With SevenNet-0 (machine-learned potential), we obtain for HfZr2SiO8 in Cm an energy of formation of -3.13 eV per atom. With PBE, we obtain for Mn2NiPt in I4/mmm an energy of formation of -0.32 eV per atom. With PBE, we obtain for LaTeI in Pnma an energy of formation of -1.49 eV per atom. With r²SCAN+rVV10, we obtain for NaMgF3 in Pnma an energy of formation of -3.58 eV per atom. In the lab, it shows a formation enthalpy of -1716 kJ/mol (298 K). Calculations on LaRuBe in P4/nmm with r²SCAN+rVV10 yield an energy of formation of -0.17 eV per atom. With HSE06, we obtain for ferroelectric LiNbO3 in R3c an energy of formation of -2.66 eV per atom. When it is measured, the formation enthalpy is -1342 kJ/mol (rhombohedral, powder, 298 K, oxide melt solution calorimetry with thermochemical cycle). With r2SCAN, we obtain for ZnMnO3 in R3c an energy of formation of -1.81 eV per atom. Calculations on CoRuBr6 in C2 with r²SCAN+U yield an energy of formation of -0.50 eV per atom. With r2SCAN, we obtain for GdAu in Pmma an energy of formation of -0.85 eV per atom. Calculations on Ba2Cd3P in P-3m1 with r2SCAN yield an energy of formation of -0.62 eV per atom. With r2SCAN, we obtain for NaCu5S3 in P6_322 an energy of formation of -0.45 eV per atom. With r2SCAN, we obtain for Dy4Ni2InGe4 in C2/m an energy of formation of -0.87 eV per atom. With MACE-MPA-0 (machine-learned potential), we obtain for Mg3PbS4 in Pm-3m an energy of formation of -1.04 eV per atom. Calculations on NaIn2Te4 in I422 with r²SCAN+rVV10 yield an energy of formation of -0.46 eV per atom. Calculations on Rb3InO3 in P63/m with r²SCAN+rVV10 yield an energy of formation of -1.42 eV per atom. Calculations on NaCaLaN2 in P3m1 with r²SCAN+rVV10 yield an energy of formation of -0.90 eV per atom. Calculations on RbYS2 in R-3m with r2SCAN yield an energy of formation of -2.16 eV per atom. With r²SCAN+rVV10, we obtain for Cs2TlFeF6 in Fm-3m an energy of formation of -2.75 eV per atom. Calculations on CsYSiS4 in P2_12_12_1 with HSEsol yield an energy of formation of -1.64 eV per atom. With r²SCAN+rVV10, we obtain for Rb2AgRhI6 in Fm-3m an energy of formation of -0.82 eV per atom. Calculations on HgBi2P2 in C2/m with r²SCAN+rVV10 yield an energy of formation of 0.13 eV per atom. With r²SCAN+rVV10, we obtain for LiVO3 in P2_1/m an energy of formation of -2.54 eV per atom. Calculations on TiTaRuAl in P4mm with PET-MAD-S 1.6 (machine-learned potential) yield an energy of formation of -0.37 eV per atom. Calculations on ZnBeTe2 in Pmn2_1 with r²SCAN+rVV10 yield an energy of formation of -0.48 eV per atom.